According to r²SCAN, Sn$_{3}$Ti$_{5}$Hf (P6$_{3}$/mcm) has a tin 5p occupation number per atom of 3.2 and a normalized first moment of the occupied Sn 5p projected density of states about E$_{F}$ of -3.17 eV.
At the HSE06 level, HfMgSr$_{2}$S$_{5}$ (Cmc2$_{1}$) shows a calculated band gap of 2.27 eV.
At the HSE06 + SOC level, CuSrSb (P6$_{3}$/mmc) shows an intrinsic S$_{aa}$(300 K) of 258 μV K⁻¹, an intrinsic S$_{aa}$(600 K) of 107 μV K⁻¹, an intrinsic S$_{aa}$(900 K) of 68 μV K⁻¹, a S$_{c}$ (undoped, 300 K) of 50 μV K⁻¹, a S$_{c}$ (undoped, 600 K) of 3 μV K⁻¹ and a S$_{c}$ (undoped, 900 K) of -17 μV K⁻¹.
At the r²SCAN level, CeZnSbO (P4/nmm) shows a net magnetization of 0.25 μB per atom.
According to r²SCAN + SOC, Hf4Co2IrCu (R-3m) has a spin-only saturation magnetization μ₀M_s of 0.18 T.
According to r²SCAN, Hg$_{6}$NaF$_{12}$ (R$\bar{3}$) has an optical reflectivity R at 450 nm of 5 %, an optical reflectivity R at 550 nm of 2 %, an optical reflectivity R at 633 nm of 1 % and an optical reflectivity R at 650 nm of 1 %.
According to PBEsol, Sn$_{2}$BiScCa$_{2}$O$_{9}$ (Cmmm) has an E$_{f}$ of -2.21 eV per atom.
According to r²SCAN, scheelite-type RuKO$_{4}$ has a maximum integrated spin magnetization within an atomic sphere of 0.37 μB. As measured, it has an ordered moment of 0.57 μB (for Ru, 3.5 K, neutron powder diffraction).
At the HSE06 level, Ag5AsSe6 (C2/m) shows a calculated band gap of 0.00 eV.
According to r²SCAN+U, Li2CrVO4 (C2/m) has a one-dimensional r.m.s. amplitude of vibration of lithium atoms at 0 K of 0.088 Å, a one-dimensional r.m.s. amplitude of vibration of chromium atoms at 0 K of 0.036 Å, a one-dimensional r.m.s. amplitude of vibration of vanadium atoms at 0 K of 0.037 Å and a one-dimensional r.m.s. amplitude of vibration of oxygen atoms at 0 K of 0.052 Å.
At the r²SCAN level, Sn$_{3}$Ru$_{2}$Ti$_{3}$ (P$\bar{6}$2m) shows a tin 5p occupation number per atom of 2.8 and a normalized first moment of the occupied Sn 5p projected density of states about E$_{F}$ of -3.69 eV.
At the r²SCAN level, Au$_{4}$Pd$_{3}$Zr$_{2}$ (C2/m) shows a mean Bader effective charge Q$_{B}$ of Zr of 1.86 e, a mean Bader effective charge Q$_{B}$ of Pd of -0.43 e and a mean Bader effective charge Q$_{B}$ of Au of -0.61 e.